formula  symmetry  case  observed  method  remark  result
ordered BiSbSe0.5Te2.5  P2/m, #10  -  -  HLE16  -  mean electron effective mass 0.16 electron masses
tetrahedrite Cu12Sb4S13  -  -  -  r²SCAN  -  permittivity at 633 nm (ε1) 10; permittivity at 633 nm (ε2) 5.6
TiScLiO4  Imma, #74  -  -  r²SCAN  -  electron mass (along a) 0.78 m_e; electron mass (along b) 1.4 m_e; electron mass (along c) 1.8 m_e
RbTlRhCl6  P312  -  -  r2SCAN+rVV10  -  electron density of states mass 9.1 m_e; effective density of conduction states at 300 K 6.9e+20 per cm³; distance to the next conduction band of its spin 0.98 eV; hole density of states mass 19 m_e; effective density of valence states at 300 K 2.1e+21 per cm³; distance to the next valence band of its spin 0.90 eV
Xe  Fm-3m, #225  at 4 GPa  -  HSE06+D3  -  mean electron effective mass 0.44 electron masses
wurtzite LiCl(10-10) slab  -  -  -  r²SCAN  -  surface ionization energy 7.81 eV
VCuCs2S4  Fddd, #70  -  -  HSE  -  computed band gap 2.29 eV
ZrNiRhPd  Pmmm  -  -  r2SCAN + SOC  -  spin magnetisation 0.11 T
Al4PdLa2Ge2  I4/mmm, #139  -  -  r²SCAN  -  electrons per atom (filled shells, La 5d) 2.4; band centre from the Fermi level (filled shells, La 5d) -2.33 eV; electrons per atom (filled shells, La 4f) 0.2; band centre from the Fermi level (filled shells, La 4f) -1.78 eV; electrons per atom (filled shells, Pd 4d) 9.3; band centre from the Fermi level (filled shells, Pd 4d) -4.91 eV
Rb2Ga(IO3)6  R-3  -  -  r²SCAN  -  net spin moment (with spin-orbit coupling) 0.85 μB per formula unit
baddeleyite-type ZrO2(−111)–K(110) interface  -  -  -  r2SCAN+rVV10  -  spacing 1.86 Å
B5AlN4As2  R3, #146  -  -  GFN1-xTB (tight binding)  -  elastic constant C13 69.44 GPa; elastic constant C33 217.2 GPa; elastic constant C44 70.53 GPa; Poisson's ratio (Hill average) 0.231; longitudinal speed of sound in a polycrystal 8.724 km/s; transverse speed of sound in a polycrystal 5.163 km/s
ordered MoSe1.5S0.5  P-6m2, #187  at 300 K  -  r2SCAN+rVV10  -  median speed (heat carriers along the best direction) 2.7 km/s; median lifetime (heat carriers along the best direction) 35 ps
V2PdBaO8  P-3, #147  -  -  HSE  -  electronic permittivity 4.78; refractive index 2.19; birefringence 0.191; reflectance below the gap 0.139; electronic polarisability 22.6 Å³ per formula unit
B2 RuTi  -  -4.5% uniaxial strain along [111]  unstrained RuTi (Pm-3m): a = 3.06 Å  r²SCAN  -  lattice constant a 3.053 Å; density 8.712 g/cm³; mean distance to the nearest neighbour 2.536 Å; shortest distance from Ti to its first shell of neighbours 2.536 Å; longest distance from Ti to its first shell of neighbours 2.679 Å; mean transverse strain 1.533 %
Ni3Ge2  Pmma  (101) surface, ending in Ge over 2 Ni and, on the other side, ending in Ge over Ni  -  r²SCAN  -  mean surface energy 1.67 J/m²; mean tensile surface stress averaged over directions 1.9 N/m
Ba4Sr12LaAsS16  I4/m  neutral S vacancy, S-rich  -  r2SCAN+rVV10  -  formation energy 5.31 eV
SnNbF6  C2/m  -  -  r²SCAN  -  energy above hull 99 meV/atom; cohesive energy 4.74 eV/atom; density 3.57 g/cm³; formation energy with spin-orbit coupling -2.865 eV/atom
IrSn2/AlGaN2(0001) metal-semiconductor junction  -  -  -  r2SCAN with HSE06 band edges  this method failed its lab check  electron barrier 1.73 eV; hole barrier 2.45 eV
LuCu5  F-43m  -  -  r²SCAN  -  absorption of a small sphere in water (400 to 700 nm) 20 μm²/μm³; absorption of a small sphere in water (700 to 1350 nm) 6.5 μm²/μm³
TcKCsO4  P2_1/m, #11  -  -  r2SCAN shifted to the HSE06 gap  -  refractive index at long wavelengths 1.75; electronic permittivity 3.08; refractive index at 589 nm 1.66; birefringence at long wavelengths 0.039; birefringence at 589 nm 0.121; onset of direct absorption at 1 per μm 1.69 eV
Li2SiF6  P321, #150  -  -  r²SCAN  -  bulk over shear modulus 1.71; longitudinal sound speed 5.63 km/s; transverse sound speed 3.23 km/s; mean sound speed 3.58 km/s; Debye temperature 502 K; minimum lattice thermal conductivity 1.5 W/(m K)
Ca2TeF2  P-3m1, #164  -1.5% biaxial strain in the (11-20) plane  -  DFT-LDA  -  volume 19.3 Å³ per atom
CuPr4LiO8  Cmmm, #65  -  -  r²SCAN  -  hole mass (along b) 0.88 m_e; hole mass (along a) 6.5 m_e; hole mass (along c) 7.7 m_e
SnTi4C2Te  P-6m2, #187  -  -  r²SCAN  metallic, and in good metals electrons carry most of the heat  bulk over shear modulus 1.52; longitudinal sound speed 6.49 km/s; transverse sound speed 3.84 km/s; mean sound speed 4.25 km/s; Debye temperature 513 K; minimum lattice thermal conductivity 1.3 W/(m K)
C12H10MnN2O6  C2/c  -  -  r2SCAN+rVV10  -  bulk over shear modulus 1.93; longitudinal sound speed 4.58 km/s; transverse sound speed 2.54 km/s; mean sound speed 2.83 km/s; Debye temperature 403 K; minimum lattice thermal conductivity 1.2 W/(m K)
CuZnBa2  P4/mmm, #123  -  -  r2SCAN+D3(BJ)  -  formation energy 0.03 eV per atom
CoNiInSb  Pmn21  -  -  HSE  -  computed band gap 0.00 eV
RaBeH4  Ama2  -  -  r²SCAN  -  computed band gap 4.09 eV
amorphous As39Ge30Se31  -  -  -  r²SCAN  a learned potential made the glass  static dielectric constant 15.466
Ga4Ca3O9  Cmm2, #35  V(Ga)^{×}, site 8f at 0.11 0.09 0.51, Ga-rich  -  r²SCAN  -  unrelaxed formation energy 9.79 eV; change of net moment 1 μB
Dy4Rh7Ge6  Im-3m  -  -  r²SCAN  -  highest mode slope 2.7 cm-1/GPa; highest mode Gruneisen parameter 1.55; least Gruneisen parameter of modes from 50 cm-1 1.3; bulk modulus 147 GPa